DFT results

When TaNb2Sb [Ama2, no. 40] is calculated with r²SCAN, the E_hull is 1 meV/atom, the cohesive energy is 6.14 eV/atom, the density of states at the Fermi level is 0.31 per eV per atom, the bare Sommerfeld coefficient is 2.96 mJ/(mol K²), the mass per unit volume is 11.04 g/cm^3 and the ΔE_f with SOC is -0.296 eV/atom.
We ran r²SCAN on Th6Mn23-type Y6Fe23 and found that its E_hull is 0.0 meV/atom, its cohesive energy is 4.57 eV/atom, its density of states at the Fermi level is 0.37 per eV per atom, its bare Sommerfeld coefficient is 25.2 mJ/(mol K²) and its mass per unit volume is 6.80 g/cm^3.
We ran r²SCAN on CaYRhGe2 [C2/m, no. 12] and found that its E_hull is 49 meV/atom, its cohesive energy is 4.76 eV/atom, its density of states at the Fermi level is 0.41 per eV per atom, its bare Sommerfeld coefficient is 4.80 mJ/(mol K²) and its mass per unit volume is 5.97 g/cm^3.
When NbO2 [P-6m2, no. 187] is calculated with PBEsol+DMFT, the electronic heat capacity coefficient is 15.423 mJ/(mol K²).
When Ta3PdZn2 [P4/mmm] is calculated with PBEsol+DMFT, the electronic heat capacity coefficient is 11.400 mJ/(mol K²).
We ran r²SCAN on K3Ca2HfO6 [C2/m, no. 12] and found that its E_hull is 46 meV/atom, its cohesive energy is 5.09 eV/atom, its density of states at the Fermi level is 0.71 per eV per atom, its bare Sommerfeld coefficient is 20.0 mJ/(mol K²), its mass per unit volume is 4.23 g/cm^3 and its ΔE_f with SOC is -2.584 eV/atom.
When Nb2Fe3Al [P6_3/mmc, no. 194] is calculated with PBEsol+DMFT, the electronic heat capacity coefficient is 89.52 mJ/(mol K²).
When KEu2MoO6 [C2/m] is calculated with r²SCAN, the E_hull is 0.0 meV/atom, the cohesive energy is 5.56 eV/atom, the density of states at the Fermi level is 0.92 per eV per atom, the bare Sommerfeld coefficient is 21.7 mJ/(mol K²) and the mass per unit volume is 5.94 g/cm^3.
When alpha-PbF2 [Pnma, no. 62] is calculated with r²SCAN, the lowest optical phonon frequency at Γ (imaginary shown as negative) is 23.64 cm⁻¹, the coefficient of linear expansion at room temperature averaged over the three principal axes is 20.88 10⁻⁶/K, the Grüneisen γ(300 K) is 1.401, the heat capacity at room temperature under constant pressure is 72.24 J/(mol K) and the entropy (298.15 K) is 110.22 J/(mol K). When PbF2 (Pnma) is measured, the heat capacity is 72.3 J/(mol K) (α, 298.15 K) and the standard entropy is 110.5 J/(mol K) (orthorhombic). When PbF2 (Fm-3m) is measured, the linear thermal expansion coefficient is 25.4 10⁻⁶/K (295 K, X-ray diffraction). When PbF2 (fluorite, Fm-3m) is measured, the Grüneisen parameter is 2.08 (thermal expansion data).
We ran r²SCAN on V12PdGa3 [Pmmm, no. 47] and found that its E_hull is 22 meV/atom, its cohesive energy is 4.52 eV/atom, its density of states at the Fermi level is 1.05 per eV per atom, its bare Sommerfeld coefficient is 39.4 mJ/(mol K²) and its mass per unit volume is 7.03 g/cm^3.
We ran PBEsol+DMFT on RuPdP [F-43m, no. 216] and found that its electronic heat capacity coefficient is 3.222 mJ/(mol K²).
When W3MoRh2 [Fmm2, no. 42] is calculated with PBEsol+DMFT, the electronic heat capacity coefficient is 15.594 mJ/(mol K²).